Computed values

1. C5H5ClIAs in P21/m: rVV10 (remark: doubtful) electron effective mass m* 1.73 m_0
2. Ba₂YAsO₆ in #225: G0W0+BSE lowest direct exciton binding energy 0.558 eV, n(589 nm) with excitonic effects 2.033
3. Hf₂CuAu in #99, (100) slab, half a plane of HfCu termination above HfAu: r2SCAN displacement of surface copper atoms away from the middle of the slab -0.23 angstrom, displacement of surface hafnium atoms away from the middle of the slab -0.22 angstrom
4. TaNbCu₂Si₄ in #99: PBEsol lowest zone-center optical phonon frequency (negative if imaginary) 121.8 1/cm, ρ_ph(300 K) in the ab plane 29.09 μΩ cm, c-axis electron-phonon resistivity at 300 K 27.37 μΩ cm, electron-phonon coupling constant λ 0.144, mean free path of electrons at 300 K 16.68 nm
5. AgHg₂AlTe₄ in #121: r2SCAN bulk modulus B_0 43 GPa
6. BaSrIn₄O₈ in #6: LMBJ calculated direct gap E_g,dir 4.261 eV
7. olivine-type CaYGaO₄: r2SCAN Froehlich coupling parameter of the electron polaron 1.90, electron polaron stabilization energy 135 meV, effective mass of the electron polaron 0.65 m_0, mean longitudinal optical phonon energy 69 meV
8. C₉H₈ClN₉O₆ in #2: r²SCAN+rVV10 effective hole mass 9° away from the [110] direction 6.5 m_0, hole eff. mass (6° from c) 15 m_0, effective hole mass 10° away from the [11̄0] direction 48 m_0
9. LaInSe2 in Pmn21: PET-OMat-S (machine-learned potential) (remark: doubtful) average lattice thermal conductivity at 300 K 1.115 W/m·K, mean phonon thermal conductivity κ_ph at 300 K, excluding phonon-isotope scattering 1.118 W/m·K
10. Au₅AgGa in #123: HSE06 (remark: doubtful) D(E) averaged from about 0.2 eV below to about 0.2 eV above E_F 0.253 states/eV per atom
11. PdAuSnBi in #156, neutral Au_Pd center, 36-atom cell, μ_i = μ_i(pure element): PBEsol defect formation enthalpy ΔH_f 0.65 eV
12. melt-quenched amorphous Al₀.₅₆Zr₀.₃₉Ta₀.₀₅O₁.₇₄₅: r²SCAN+rVV10 (remark: a learned potential made the glass) k_min(300 K) in the Cahill-Pohl model 1.2 W/m·K, Cahill-Pohl lower limit to the thermal conductivity at high T 1.5 W/m·K, longitudinal sound velocity 6.50 km/s, shear-wave velocity V_S 3.47 km/s
13. CaAl₂TiO₆ in #15: r2SCAN calculated smallest direct gap 4.33 eV
14. GaN/In₀.₁₂₅Al₀.₄₃₇₅Ga₀.₄₃₇₅N heterojunction, strained to GaN (0001): HSE06 + SOC (remark: this method failed a lab check: barrier for holes) hole barrier from the first layer into the second layer 0.212 eV
15. strontium metaborate in #61: r²SCAN, of the electrons alone, at long wavelengths Δn 0.134, refraction index 1.626 [experiment: SrB2O4 (Pbcn): refractive index 1.65 (powder, at 589 nm, middle principal value, grain immersion)]
16. In₃Ge₂ in #147: r2SCAN magnetic moment per atom 0.00 μ_B/atom
17. Cs3BaSr2Br9 in P-3m1: r²SCAN+rVV10 nearest-neighbour Sr–Br distance 2.94 angstrom, nearest-neighbour Ba–Br distance 3.12 angstrom, nearest-neighbour Cs–Br distance 3.88 angstrom
18. Sr₃Mg₇Ga₄ in #71, (123) slab: r2SCAN work function φ 3.39 eV
19. Na₃In₃IrO₈ in #166: r2SCAN magnetisation μ_0M 0.060 T
20. GeBi2Te4 on MoSe2: HSE06 with r²SCAN's spin-orbit shift calculated energy gap of the bottom layer 1.79 eV
21. As₂SSe₂ in #166: HSE06+D3 volume 21.9 Å³/atom
22. Y₂Co₃Al₉ in #63: r²SCAN+DMFT at 600 K with a fixed double counting percentage of magnetic-ion-derived states at the poorer edge of the DMFT gap E_g, reported as 0 if E_g is zero or set by a wide band 0.00 %
23. Ru₂HfGa in #123: r2SCAN CIE L* 71, colour parameter a* -2, yellowness (b*) -2, CIELAB chroma C* 3
24. TlCuZrS3 in Cmcm: r2SCAN static dielectric constant κ 41.9
25. rutile germanium dioxide in #136, uniaxially strained by +2.4% along [110], zero transverse strain: PBEsol elastic strain energy 7.174 meV per atom, axial stress under uniaxial loading (tensile positive) 10.17 GPa
26. Sc4Ru5Sn in P4/mmm: r2SCAN reflectivity (450 nm) 42 %, reflectivity (550 nm) 42 %, reflectivity (633 nm) 34 %, reflectivity (650 nm) 33 %
27. C₅H₈N₆OS₂ in #2: r²SCAN+rVV10 energy above the convex hull 181 meV per atom, atomisation energy per atom 4.45 eV per atom, crystallographic density D_x 1.65 g/cc
28. Cd3HgS4 in Amm2, +0.75% biaxial strain in the (010) plane: r2SCAN electron effective mass m* 0.13 m_0
29. La₃RuAl in #2: r2SCAN absorptive part of the interband relative permittivity at 3 eV 15, absorptive part of the interband relative permittivity at 5 eV 7.4
30. MoSe₂ (0001) (P6₃/mmc)/GaN (110) (F4̄3m) heterointerface, coincidence cell 3: r²SCAN+rVV10 with HSE06 band edges hole barrier from the film into the substrate 1.02 eV, electron barrier from the substrate into the film -0.578 eV
31. Mg₂Co₃Ni in #166: r²SCAN + SOC μ₀M_spin 0.77 T
32. Ba3YBi2O9 in P-3m1: r2SCAN visible light transmission (VLT) through a 10 nm film 83 %, spectral extent of optical hyperbolicity 0.53 eV, mean interband ε″ (800–2500 nm) 0.12